Computed values

## ordered Ge<sub>1.25</sub>Si<sub>1.75</sub>C (space group Pm)
DFT (r2SCAN) results
DOS within ~0.4 eV of E<sub>F</sub>: 0.056 states/eV per atom

## ordered CdTe<sub>0.5</sub>S<sub>0.5</sub> (space group P-4m2)
r²SCAN and r²SCAN+rVV10 results
remark: signs depend on the cell's orientation
electro-optic coefficient r<sub>51</sub>: -3.58 pm/V
electro-optic coefficient r<sub>13</sub>: -3.32 pm/V

## trigonal Sb<sub>2</sub>Te (0001)/orthorhombic BaSiO<sub>3</sub> (001) interface
r²SCAN+rVV10 results
minimum interfacial distance: 3.01 Å
interface dipole: 0.546 eV

## Mn<sub>2.5</sub>V<sub>2.5</sub>SiB<sub>2</sub> (space group I4/mcm), configurationally random alloy
DFT (r2SCAN) results
atomic volume: 10.7 Å^3/atom

## Pd<sub>2</sub>Si (space group P6<sub>3</sub>/mmc), under 10 GPa pressure
PET-OMAD-S (machine-learned potential) results
atomic volume: 13.2 Å^3/atom
experiment: Pd2Si (P-62m) at ambient pressure: volume = 13.94 Å³/atom (diffraction)

## Zn<sub>2</sub>Si<sub>2</sub>SbAs<sub>3</sub> (space group C2), gallium dopant on a silicon site (GaSi)
the study of a defect (r²SCAN, against HSE06's band edges) results
defect formation energy E<sub>f</sub> (E<sub>F</sub> at midgap, most favorable chemical potentials): -0.16 eV
defect formation energy at mid-gap on the lowest-energy site under the most favorable growth conditions: -0.16 eV

## cubic Rb<sub>2</sub>TiF<sub>6</sub>, valence-band holes
r²SCAN + SOC results
remark: The holes are so heavy that they may hop rather than move in bands, which the calculation assumes
S (900 K, doping 1e+18 cm⁻³): 914 μV/K
S (900 K, doping 1e+19 cm⁻³): 715 μV/K
S (900 K, doping 1e+20 cm⁻³): 517 μV/K
S (900 K, doping 1e+21 cm⁻³): 318 μV/K

## Y3Mg2Rh3Zn (space group Amm2)
DFT (r2SCAN) results
size of the Zn NMR quadrupolar coupling C<sub>Q</sub>: 7.93 MHz
highest nuclear quadrupole resonance frequency of zinc: 2.35 MHz

## PdPtNi<sub>2</sub>Ge<sub>2</sub> (space group P4mm), gallium dopant on a germanium site (GaGe) (next to 4 Ni, 1 Pd and 4 Pt), 1/8 substitution
optB88-vdW results
DOS within ~0.4 eV of E<sub>F</sub>: 0.225 states/eV per atom

## chalcopyrite CuBS<sub>2</sub>, nickel dopant on a boron site (NiB), 1/10 substitution
DFT (LDA) results
remark: doubtful: it includes the strain energy of another functional's geometry
ΔE<sub>sub</sub>: 1.18 eV

## ZrGa<sub>3</sub>Al<sub>2</sub> (space group Cmmm)
DFT (r2SCAN) results
atomic volume: 16.9 Å^3/atom

## W13Mo12Se24S26 (space group P-6)
HSE06+D3 results
theoretical direct gap E<sub>g</sub>^dir: 1.55 eV
theoretical band gap including spin-orbit coupling: 1.44 eV
D<sub>calc</sub>: 7.48 g/cm^3
E<sub>hull</sub> (compound itself excluded from the hull): 25 meV/atom

## NpPt<sub>3</sub> (space group P6<sub>3</sub>/mmc)
DFT (r2SCAN) results
Drude plasma frequency: 1.51 eV
rms band velocity at the Fermi level: 2.18 ×10⁵ m/s
ρλ: 59.9 ×10⁻¹⁶ Ω m²
lowest plasma frequency ω<sub>p</sub>: 1.35 eV
maximum Drude plasma frequency: 1.80 eV
ρλ product along the best axis: 46.5 ×10⁻¹⁶ Ω m²

## CaIr<sub>3</sub>P<sub>2</sub> (space group C2/m)
DFT (r2SCAN) results
unscreened intraband plasma energy: 2.68 eV
unscreened plasma energy (minimum over polarisation directions): 1.50 eV
energy of the lowest-lying plasmon: 20.69 eV
solar absorptivity of the opaque material: 51 %
visible light transmittance of a 10 nm film: 25 %
width of the energy range where the principal components of Re ε differ in sign: 0.00 eV

## CaRhSi<sub>4</sub> (space group C2/m)
DFT (r2SCAN) results
ε<sub>2</sub> at 3 eV excluding the intraband (Drude) term: 15
ε<sub>2</sub> at 5 eV excluding the intraband (Drude) term: 10

## LiZn2F5 (space group Cmcm)
DFT (r2SCAN) results
atomic volume: 12.1 Å^3/atom

## crystalline WZrN2 on amorphous Al2O3 with 2 O/nm² between them
r²SCAN with HSE06 band edges results
remark: a learned potential made the glass; doubtful
hole barrier height: 3.285 eV

## CaCu<sub>6</sub>Sn<sub>6</sub> (space group Immm)
DFT (r2SCAN) results
formation energy: -0.03 eV atom⁻¹

## La<sub>4</sub>GeSb<sub>2</sub> (space group I-42d)
r²SCAN+rVV10 results
net μ<sub>spin</sub> (SOC): 1.38 μB per formula unit

## DySI (space group Pmmn), atomically thin sheet, 1 layer thick
PET-OMat-S+D3(BJ) (machine-learned potential) results
remark: not the ground state
cleavage energy E<sub>cl</sub>: 0.22 J/m2

## YFe<sub>4</sub>Al<sub>8</sub> (space group I4/mmm)
DFT (r2SCAN) results
bulk modulus: 118 GPa

## NiWO(PO4)2 (space group Pnma)
r²SCAN+U results
shortest P–O distance: 1.50 Å
shortest W–O distance: 1.77 Å
shortest Ni–O distance: 1.97 Å

## Ba(BF<sub>4</sub>)(PF<sub>6</sub>) (space group P-62m), (11-20) facet, top layer 2 F, then BF<sub>2</sub> and 2 F and, on the other side, top layer 4 F, then 2 F, FP<sub>2</sub> and 2 F
DFT (r2SCAN) results
averaged surface energy E<sub>surf</sub>: 0.28 J/m2
energy of filled surface states above the top of the valence band: 1.79 eV
mean direction-averaged surface stress (tensile positive): 0.4 N/m

## SrMgCuGa2 (space group Imm2)
DFT (r2SCAN) results
ε<sub>2</sub> at 3 eV excluding the intraband (Drude) term: 12
ε<sub>2</sub> at 5 eV excluding the intraband (Drude) term: 4.5

## Cu<sub>2</sub>MgF<sub>6</sub> (space group Pnnm)
r²SCAN+U results
magnetization M: 0.00 μB per atom

## TlInO<sub>3</sub> (space group R-3)
r²SCAN + SOC results
spin-splitting energy ΔE (VB): 0.00 meV
valence-band spin-splitting coefficient α: 0.00 eV Å
spin-orbit-induced spin splitting in the conduction band: 0.00 meV
spin-splitting parameter α of the conduction band: 0.00 eV Å

## TbNiGa2 (space group Cmcm)
DFT (r2SCAN) results
density of states at the Fermi energy: 0.37 per eV per atom

## AgTeO<sub>3</sub> (space group P2<sub>1</sub>/c)
DFT (r2SCAN) results
stiffness coefficient c<sub>11</sub>: 94.0 GPa
stiffness coefficient c<sub>12</sub>: 71.1 GPa
stiffness coefficient c<sub>13</sub>: 66.8 GPa
stiffness coefficient c<sub>22</sub>: 122 GPa
stiffness coefficient c<sub>23</sub>: 47.5 GPa
stiffness coefficient c<sub>33</sub>: 75.6 GPa

## molybdenite (MoS<sub>2</sub>) (space group P6<sub>3</sub>/mmc)
DFT (r2SCAN) results
one-dimensional √⟨u²⟩ for S at 0 K: 4.4 pm
one-dimensional √⟨u²⟩ for S at room temperature: 7.3 pm
one-dimensional √⟨u²⟩ for Mo at 0 K: 3.1 pm
one-dimensional √⟨u²⟩ for Mo at room temperature: 6.2 pm

## Mg<sub>3</sub>Al<sub>2</sub>N<sub>4</sub> (space group C2/c), temperature: 300 K
DFT (r2SCAN) results
phonon frequency at 50% of cumulative κ<sub>lat</sub> (grain size 100 nm): 127 1/cm
phonon frequency at 90% of cumulative κ<sub>lat</sub> (grain size 100 nm): 347 1/cm

## Sc<sub>4</sub>Nb<sub>2</sub>Ga<sub>3</sub>C<sub>3</sub> (space group C2/c)
DFT (r2SCAN) results
V<sub>zz</sub>(Nb): 2.77 ×10²¹ V/m²
asymmetry parameter of the electric field gradient at Nb: 0.32
size of the Nb NMR quadrupolar coupling C<sub>Q</sub>: 21.4 MHz
highest nuclear quadrupole resonance frequency of niobium: 3.54 MHz

## BaAgMgF<sub>6</sub> (space group C2/m)
DFT (r2SCAN) results
pressure coefficient of the band gap dE_g/dP: -8.6 meV/GPa
theoretical derivative of the band gap with respect to ln V: 0.43 eV
theoretical derivative of the smallest direct gap with respect to ln V: 0.62 eV
d ln μ/d ln V of the magnetic moment μ: -0.05
K: 49.9 GPa